Q: What does AMSET without the carriers' screening of phonons (r2SCAN's bands fitted to HSE06's, with spin-orbit coupling) give for Zr3Pt3Sb4 [I-43d]?
A: The fraction of electron scattering due to polar phonons in the pure crystal at 300 K is 89 %, the AMSET peak σS² along the most favourable axis divided by σS² along the least favourable axis at equal n-type doping and 300 K is 1.0, the AMSET power factor at 300 K and optimal electron doping along the most favourable axis is 21.9 μW/(cm K²), the electrical conductivity at an electron concentration of 10¹⁹ cm⁻³ and 300 K (AMSET) is 179 S/cm and the AMSET carrier mobility at an n-type doping level of 10¹⁹ cm⁻³ and T = 300 K is 112 cm2/V·s.

Task: estimate the r²SCAN result for ordered ZnIn1.5Ga3.5 [P2/m].
Answer: N_3d(E_F) of Zn in states/(eV·Zn atom) 0.014, N_5s(E_F) of In in states/(eV·In atom) 0.13, N_5p(E_F) of In in states/(eV·In atom) 0.28, N_4s(E_F) of Ga in states/(eV·Ga atom) 0.082 and N_4p(E_F) of Ga in states/(eV·Ga atom) 0.33

Q: What does r²SCAN give for a (100) slab of Ac2BeO4 [P2_1/c]?
A: The surface formation energy is 1.0 J m⁻².

Task: estimate the GGA-PBEsol result for SrCu2Se2 [P-3m1].
Answer: min. optical phonon freq. at Γ (imag. as negative) 42.24 1/cm

Q: What does HSE06 with spin–orbit coupling give for AgCuCdGeSe4 [I-4]?
A: The intrinsic S_aa(600 K) is -466 uV/K, the intrinsic S_aa(900 K) is -298 uV/K, the thermopower S (undoped, c direction, 600 K) is -484 uV/K and the thermopower S (undoped, c direction, 900 K) is -314 uV/K.

Task: estimate the GGA-PBEsol result for alpha-bismuth(III) oxide [P2_1/c].
Answer: cell volume per atom 16 Å^3/atom
When Bi2O3 (P21/c) is measured, the volume is 16.47 Å³/atom (diffraction).

Task: estimate the r2SCAN+U result for CaYNiO4 [I4mm].
Answer: saturation magnetization 0.14 T and Fermi-level spin polarization 100 %

Task: estimate the r²SCAN result for MgCu2Ge [Cmcm].
Answer: interband imaginary permittivity ε″ at 0.5 eV 63, interband imaginary permittivity ε″ at 0.75 eV 32, interband imaginary permittivity ε″ at 1 eV 27, interband imaginary permittivity ε″ at 1.25 eV 25, interband imaginary permittivity ε″ at 1.5 eV 23 and interband imaginary permittivity ε″ at 2 eV 21

Q: What does r²SCAN give for Ru5GaGe4 [P4/mmm]?
A: The mean Bader atomic volume of ruthenium is 15.4 Å³, the mean Bader atomic volume of gallium is 11.1 Å³ and the mean Bader atomic volume of germanium is 11.9 Å³.

Q: What does r²SCAN give for Sc4Pt5Ag [P4/mmm]?
A: The absorption cross section per unit volume of a small sphere in water from 400 to 700 nm is 21 μm²/μm³ and the absorption cross section per unit volume of a small sphere in water from 700 to 1350 nm is 7.3 μm²/μm³.

Q: What does r²SCAN give for KHgAsO4 [I-4]?
A: The As 4p orbital occupancy per atom is 1.2, the VBM-referenced center of mass of the occupied As 4p partial DOS is -4.13 eV, the O 2p orbital occupancy per atom is 5.1 and the VBM-referenced center of mass of the occupied O 2p partial DOS is -2.00 eV.

Task: estimate the HSE result for MgCd3SeTe3 [R3m] (+2.4% shear strain between [11-20] and [0001]) (remark: without LO-TO splitting).
Answer: maximum zone-center phonon frequency (no LO-TO splitting) 257 1/cm